When Fe2 Rh1 Sn1 [F-43m, no. 216] is calculated with PBE, the net magnetic moment is 1.30 μB per atom.
When Mg4 Sc1 [I4/m, no. 87] is calculated with vdW-DF-C09, the volume is 22.6 Å³ per atom.
We ran r2SCAN on Cu2 Ge1 Si1 Th1 [I4mm, no. 107] and found that its density is 8.97 g/cm³, its energy above competing phases is 0 meV/atom, its cohesive energy is 5.01 eV/atom and its states at Fermi level is 0.28 per eV per atom.
When HfNb3Ga2C2 [P3m1] is calculated with r2SCAN, the calculated band gap is 0.00 eV.
When Hg2 O4 W1 [C2/c, no. 15] is calculated with r2SCAN+D4, the volume is 16.1 Å³ per atom.
When Zr3Ru3GeAs2 [P-62m] is calculated with r2SCAN, the formation energy is -0.94 eV per atom.
We ran r2SCAN on K1 La1 Mo1 Nb1 O6 [C2/c, no. 15] and found that its density is 5.92 g/cm³, its energy above competing phases is 47 meV/atom and its cohesive energy is 6.19 eV/atom.
When Al1 In1 O3 [R3m, no. 160] is calculated with rev-vdW-DF2, the formation energy is -2.47 eV per atom.
When B2 S3 [P6<sub>3</sub>/mcm, no. 193] (gap: HSE06, wavelength: 589, thickness: 500) is calculated with r2SCAN with independent particles and HSE06's gap, at long wavelengths, the long-wave refractive index by independent particles is 2.31 and the long-wave birefringence by independent particles is 0.774.
When Si3 V2 Zr3 [P6<sub>3</sub>/mcm, no. 193] is calculated with PBEsol, the net magnetic moment is 0.00 μB per atom.
When the (001) facet of rock-salt PbTe [Fm-3m, no. 225] (d<sub>slab</sub> = 12.9 Å) is calculated with PBEsol, the surface electron affinity is 3.61 eV. Experiment gives PbTe (Fm-3m) a surface electron affinity of 4.6 eV.
We ran PBE+D3(BJ) on a sheet of TaSe2 [P63/mmc] (3 layers) and found that its cleavage energy is 0.57 J/m².
We ran PBEsol on Ag1 Pt2 Ti1 [P-6m2, no. 187] and found that its lowest optical phonon at the zone centre (negative if imaginary) is 52.38 cm⁻¹.
We ran r2SCANh on zinc-blende ScP and found that its calculated least direct gap is 2.48 eV and its density is 2.43 g/cm³. When ScP (Fm-3m) is measured, the band gap is 1.1 eV. When ScP (NaCl type, Fm-3m) is measured, the density is 3.365 g/cm³ (powder, x-ray density).
When Nb2Fe3Si [P63/mmc] (double counting: fixed, kelvin: 300) is calculated with PBEsol+DMFT at 300 K with a fixed double counting, paramagnetic, the paramagnet's gap by DMFT is 0.0 eV, the mass enhancement by DMFT is 2.9, the electronic heat capacity coefficient γ by DMFT, per formula unit is 82.2 mJ/(mol K²), the paramagnet's largest lasting local moment along one axis by DMFT is 0.8 μB and the largest instantaneous local moment along one axis by DMFT is 1.98 μB.
When CaPb2Po3 [P-3m1] is calculated with r2SCAN with spin-orbit coupling, the band gap by r2SCAN with spin-orbit coupling is 0.15 eV.
We ran HSE06 with spin-orbit coupling where it matters on N2 Sr2 Zn1 [I4/mmm, no. 139] and found that its mean electron effective mass is 0.38 electron masses.
When CrAl2H6 [Fm-3m] is calculated with r2SCAN, the density is 3.20 g/cm³, the energy above competing phases is 94 meV/atom and the cohesive energy is 2.73 eV/atom.
When a (100) film of In2AlN3 (about 10 Å thick (on the ordered crystal's own axes)) is calculated with HSE06@PBE, the calculated band gap is 1.79 eV.
We ran PBEsol on Al1 Ge1 La1 [I4<sub>1</sub>md, no. 109] (remark: doubtful) and found that its density of states within about 0.2 eV of the Fermi level is 0.181 states/eV per atom.
When Mg1 Rh1 Si1 [Pnma, no. 62] is calculated with r2SCAN, the density is 5.61 g/cm³, the energy above competing phases is -67 meV/atom, the cohesive energy is 4.69 eV/atom and the states at Fermi level is 0.37 per eV per atom.
When a sheet of WReSe4 [P-1] (1 layer) is calculated with PBE+D3(BJ), the cleavage energy is 0.51 J/m².
When Au1 Li1 Sb1 [P4/nmm, no. 129] is calculated with r2SCAN+rVV10, the volume is 22.0 Å³ per atom.
We ran r2SCAN on T′-La<sub>2</sub>PdO<sub>4</sub> and found that its volume is 14.8 Å³ per atom. Experiment gives it a volume of 14.82 Å³/atom (diffraction).
We ran r2SCAN on A15 Ta<sub>3</sub>Au [Pm-3n, no. 223] (remark: without LO-TO splitting) and found that its highest zone-center phonon frequency is 227 cm⁻¹.
When Fe1 Mg1 O2 [C2/m, no. 12] is calculated with r2SCAN+U, the volume is 9.8 Å³ per atom.
We ran PBE on Mg2CdZnO4 [P3m1] (P3m1 order with 30% unlike pairs) and found that its energy relative to the P3m1 order with 40% unlike pairs is 0.269 meV/atom.
When Br1 Ca2 Cu2 [P6<sub>3</sub>/mmc, no. 194] is calculated with r2SCAN+rVV10, the formation energy is -0.76 eV per atom.
We ran PBEsol+D3(BJ) on the (11-20) facet of Mg1 O3 Si1 [R3c, no. 161] (d<sub>slab</sub> = 4.8 Å) and found that its surface electron affinity is 2.83 eV.
When Al2 C1 N1 Zr4 [P-3m1, no. 164] is calculated with PET-MAD-S 1.6 (machine-learned potential), the lowest optical phonon at the zone centre (negative if imaginary) is 72.71 cm⁻¹.
We ran r2SCAN on Gd5 K1 S6 [C2/m, no. 12] and found that its density is 6.18 g/cm³, its energy above competing phases is 46 meV/atom, its cohesive energy is 5.41 eV/atom and its states at Fermi level is 0.45 per eV per atom.
We ran rev-vdW-DF2 on a 2D form of C2 Co1 N2 S2 [C2/m, no. 12] (1L nanosheet) and found that its largest spin moment on one atom is 0.775 μB.